Simulation summary

Calculations on Sr<sub>2</sub>InSbO<sub>6</sub> (P2<sub>1</sub>/c) with hybrid DFT (HSE06) yield a calculated least direct gap of 3.61 eV, a calculated band gap with spin-orbit coupling of 3.56 eV and a calculated least direct gap with spin-orbit coupling of 3.62 eV. Measurements on it find a band gap of 4.2 eV (powder, diffuse reflectance). Calculations on Bi2O3 (R3) with DFT (r2SCAN) yield a net moment of 0.0 μB/atom. With hybrid DFT (HSE06), we obtain for Li<sub>5</sub>Ni<sub>4</sub>AlO<sub>10</sub> (P1) a sizes of the largest moments within atomic spheres (Ni) of 0.90 μB and a sizes of the largest moments within atomic spheres (O) of 0.12 μB. With DFT (r2SCAN), we obtain for Sc<sub>9</sub>HfAl<sub>2</sub> (P4/mmm) an electrons outside the atoms per formula unit of 0.30. Calculations on Li<sub>2</sub>BeGe (F-43m) (temperature: 300) with Boltzmann equation in r2SCAN+rVV10 yield a mean lattice thermal conductivity in r2SCAN with dispersion forces at 300 K of 7.4 W/(m K), a lattice thermal conductivity in its worst direction at 300 K by the Boltzmann equation in r2SCAN of 7.45 W/(m K), a ratio of the best direction's lattice thermal conductivity to the worst's at 300 K by the Boltzmann equation in r2SCAN of 1.00, a mean width of the phonons, as a share of their frequency, at 300 K by the Boltzmann equation in r2SCAN of 2.02 % and a share of the lattice thermal conductivity that is tunnelling between modes at 300 K by the Boltzmann equation in r2SCAN of 4.24 %. With r2SCAN + SOC, we obtain for mobile electrons in RbV<sub>3</sub>O<sub>8</sub> (P2<sub>1</sub>/m) a highest power factor over relaxation time (300 K) of 6.6 ×10¹⁰ W/(m K² s), a highest power factor over relaxation time (600 K) of 10 ×10¹⁰ W/(m K² s) and a highest power factor over relaxation time (900 K) of 11 ×10¹⁰ W/(m K² s). With DFT (r2SCAN), we obtain for Pd5Cu4Au4 (I4/m) a plasma frequency of 5.04 eV, a rms Fermi velocity of 6.34 ×10⁵ m/s, a resistivity times mean free path of 13.5 ×10⁻¹⁶ Ω m², a lowest plasma frequency of 4.80 eV, a highest plasma frequency of 5.49 eV and a resistivity times mean free path along best axis of 11.8 ×10⁻¹⁶ Ω m². Calculations on Ti<sub>2</sub>Pt<sub>2</sub>Cu<sub>2</sub>InAl (P-4m2) with DFT (r2SCAN) yield a field gradient Vzz (Cu) of -0.97 ×10²¹ V/m², a field gradient's asymmetry (Cu) of 0.37, a quadrupole coupling size (Cu) of 5.14 MHz, a highest NQR line (Cu) of 2.63 MHz, a field gradient Vzz (In) of 2.14 ×10²¹ V/m² and a field gradient's asymmetry (In) of 0.00. With DFT (r2SCAN), we obtain for VRhPt<sub>4</sub> (Cmc2<sub>1</sub>) a hydrostatic bulk modulus of 247 GPa. With DFT (r2SCAN), we obtain for Zr<sub>2</sub>Ni<sub>2</sub>InSb (I-42d) an electrons per atom (filled shells, In 5p) of 2.6, a band centre from the valence band top (filled shells, In 5p) of -1.77 eV, an electrons per atom (filled shells, Sb 5s) of 1.5, a band centre from the valence band top (filled shells, Sb 5s) of -10.07 eV, an electrons per atom (filled shells, Sb 5p) of 3.7 and a band centre from the valence band top (filled shells, Sb 5p) of -3.42 eV. Calculations on SrIr4B4 (P42/n) with DFT (r2SCAN) yield a colour CIELAB (L*) of 74, a colour CIELAB (a*) of -1, a colour CIELAB (b*) of 2 and a colour CIELAB (C*) of 2. Calculations on a cubic HfB<sub>12</sub> (110)/β-TeO<sub>3</sub> (01-12) stack with r2SCAN+rVV10 with HSE06 band edges (remark: this method failed a lab check: a barrier's change between two metals on one substrate) yield an electron barrier of -0.159 eV and a hole barrier of 3.31 eV. With DFT (PBEsol), we obtain for Ca<sub>2</sub>Ag<sub>5</sub>AuGa<sub>4</sub> (Immm) a volume of 19 Å³/atom. Calculations on TaNi<sub>2</sub>Ga (P4/mmm) with DFT-LDA yield a volume of 12 Å³/atom. Experiment gives TaNi2Ga (Fm-3m) a volume of 13.05 Å³/atom (diffraction). Calculations on CsTi<sub>3</sub>O(PO<sub>4</sub>)(P<sub>2</sub>O<sub>7</sub>)<sub>2</sub> (Cm) with hybrid DFT (HSE06) yield an electronic permittivity of 2.99, a refractive index of 1.73, a birefringence of 0.023, a reflectance below the gap of 0.071 and an electronic polarisability of 38.6 Å³ per formula unit. Calculations on the body-centered tetragonal In (110)/hexagonal PbI<sub>2</sub> (0001) [4H polytype] interface with r2SCAN+rVV10 (remark: this method failed a lab check: work of separation) yield a work of separation of 0.241 J/m². With r2SCAN+U, we obtain for Ba<sub>2</sub>CaCr<sub>2</sub>O<sub>6</sub> (I4/mmm) (temperature: 300 K) a median speed (heat carriers along the best direction) of 2.2 km/s and a median lifetime (heat carriers along the best direction) of 8.6 ps. Calculations on clinopyroxene CaNiGe<sub>2</sub>O<sub>6</sub> with r2SCAN+U yield a net moment of 0.0 μB/atom. With r2SCAN+U, we obtain for BaPuCl<sub>4</sub> (C2/c) a mean Bader basin volume (Ba) of 26.7 Å³, a mean Bader basin volume (Pu) of 21.6 Å³ and a mean Bader basin volume (Cl) of 30.9 Å³. Calculations on Sr<sub>2</sub>IrPdN (P4/mmm) with DFT (r2SCAN) yield a states at the Fermi level of 0.30 per eV per atom. With r2SCAN+rVV10, we obtain for Ga<sub>2</sub>GeSb (Amm2) a volume of 24 Å³/atom. With DFT (r2SCAN), we obtain for CrFe<sub>3</sub> (Cmmm) a states at the Fermi level of 0.61 per eV per atom. With DFT (r2SCAN), we obtain for the (10-10) face of SiSn (P-3m1) (11.0 Å thick hydrogen-passivated film) a surface energy relative to the bulk and H2 molecules of 0.279 J/m². With DFT (r2SCAN), we obtain for Ba3GeO5 (P-43m) an electron Frohlich coupling of 2.64, an electron polaron binding of 123 meV, an electron polaron mass of 0.71 m_e, a hole Frohlich coupling of 6.19 and a mean longitudinal polar phonon of 45 meV. Calculations on ScSe2I2 (P-1) with r2SCAN+rVV10 yield a calculated least direct gap of 1.16 eV and a calculated band gap with spin-orbit coupling of 1.04 eV. With r2SCAN+DMFT at 600 K with a fixed double counting, we obtain for Ni<sub>4</sub>Pd<sub>11</sub>ZnSe<sub>2</sub> (P4/mmm) (double counting: fixed, bands: r2scan, kelvin: 600) a magnetic ions' share of the states at the poorer edge of the gap by DMFT, taken as 0 if there is no gap or a wide band sets it of 0.00 %. With DFT (r2SCAN), we obtain for PdIn<sub>6</sub>Ge<sub>2</sub> (P-62m) a nearest neighbours (In–Ge) of 2.83 Å and a nearest neighbours (Pd–In) of 2.84 Å. Calculations on C<sub>18</sub>H<sub>26</sub>N<sub>4</sub>O<sub>12</sub>Zn (P-1) with r2SCAN+rVV10 yield a shear modulus of 9.1 GPa, a Young's modulus of 24.4 GPa, a Poisson ratio of 0.34, a density of 1.81 g/cm³, a hydrostatic bulk modulus of 21.3 GPa and a universal anisotropy index of 2.9. Calculations on Cs<sub>2</sub>NbF<sub>7</sub> (C2/c) with DFT (r2SCAN) yield a quadrupole coupling size (Nb) of 59.7 MHz and a highest NQR line (Nb) of 9.27 MHz. Calculations on Ti5PdZn2 (I4/mmm) with DFT (r2SCAN) yield a quadrupole coupling size (Zn) of 14.5 MHz and a highest NQR line (Zn) of 4.36 MHz. Calculations on hole carriers in orthorhombic CsAgCl<sub>2</sub> with HSE06 + SOC yield a Seebeck coefficient at 600 K (doping 1e+18 per cm³) of 732 μV/K, a Seebeck coefficient at 600 K (doping 1e+19 per cm³) of 534 μV/K, a Seebeck coefficient at 600 K (doping 1e+20 per cm³) of 335 μV/K and a Seebeck coefficient at 600 K (doping 1e+21 per cm³) of 140 μV/K. With DFT (r2SCAN), we obtain for Pt<sub>2</sub>Ga<sub>2</sub>O<sub>7</sub> (Fd-3m) a hydrostatic bulk modulus of 225 GPa.